Calculated properties

Crystal & Space group & System & Theory & Remark & Calculated band gap [eV] & experiment \\
\hline
K6Cu2IBr3 & C2 & on the lattice of K6Au2IBr3 & rev-vdW-DF2 & - & 2.09 & - \\
TlCrP$_2$S$_7$ & #5 & - & hybrid DFT (HSE06) & - & 2.88 & - \\
Na4MgGe2Se6 & C2 & - & hybrid DFT (HSE06) & - & 2.85 & band gap 2.53 eV (UV-vis-NIR diffuse reflectance) \\
ZrSn2SSe5 & P3m1 & - & HSEsol & - & 0.89 & - \\
YRh$_4$O$_8$ & #166 & - & DFT (r2SCAN) & - & 0.00 & - \\
Ti$_5$Pt$_3$Ni$_2$Ge$_5$ & #5 & under 15 GPa pressure & hybrid DFT (HSE06) & - & 1.12 & - \\
lanthanum monoiodide & #194 & - & hybrid DFT (HSE06) & - & 0.00 & - \\
monoclinic NaLi₃Ce₂Se₆ & C2/m & - & hybrid DFT (HSE06) & - & 1.44 & - \\
AgPdAuF$_6$ & #102 & - & hybrid DFT (HSE06) & - & 1.23 & - \\
ScKF$_4$ & #123 & at the lattice parameters of ScAgF$_4$ & DD-PBE0 & - & 10.77 & - \\
YAgGa$_2$Al & #22 & - & HSE12 & - & 0.00 & - \\
Sc$_4$Au$_3$Cu & #123 & - & DFT (PBEsol) & - & 0.00 & - \\
BaNiSn & #62 & - & hybrid DFT (HSE06) & - & 0.00 & - \\
Ba3Sc4O9 & R-3m & on the lattice of Ba3Lu4O9 & hybrid DFT (HSE06) & - & 4.63 & - \\
Al$_4$Si$_3$O$_{12}$ & #12 & - & hybrid DFT (HSE06) & - & 6.64 & - \\
VNi9Sb2 & P4/mmm & - & DFT (r2SCAN) & - & 0.00 & - \\
Mg$_4$IrRhSn$_2$ & #187 & - & HISS & - & 0.00 & - \\
Cs$_2$Mg$_2$Te$_2$Se & #12 & - & hybrid DFT (HSE06) & - & 3.26 & - \\
aluminium selenide & #44 & - & hybrid DFT (HSE06) & - & 2.38 & Al2Se3 (α): band gap 3.1 eV \\
AuAlTe$_2$ & #121 & - & hybrid DFT (HSE06) & - & 1.93 & - \\
Cs$_3$CoI$_5$ & #62 & - & r2SCAN+U+rVV10 & - & 2.46 & - \\
Mn2Ir5ZnB2 & P4/mbm & - & DFT (r2SCAN) & - & 0.00 & - \\
C7H9AgF4O4S2 & P-1 & - & hybrid DFT (HSE06) & - & 4.28 & - \\
Cs$_3$Mn$_2$Cl$_7$ & #139 & - & hybrid DFT (HSE06) & - & 5.44 & - \\
Cd$_4$OF$_6$ & #137 & - & DFT (r2SCAN) & - & 2.50 & - \\
Ba$_8$MgAg$_2$ & #8 & - & DFT (r2SCAN) & - & 0.00 & - \\
Rb$_3$MgMn$_2$F$_9$ & #164 & - & r2SCAN+U & - & 4.87 & - \\
NbW$_2$Mo$_2$C$_5$ & #156 & - & SCAN & - & 0.00 & - \\
CaReF$_6$ & #166 & at the lattice parameters of SrReF$_6$ & r2SCAN+rVV10 & - & 2.57 & - \\
cesium tin triiodide & #62 & - & r2SCAN0 & it relaxed far from the starting structure & 1.77 & - \\
Cd3ZnS4 & P-43m & - & hybrid DFT (HSE06) & - & 2.33 & - \\
SiTeS$_4$ & #10 & - & MVS & - & 0.66 & - \\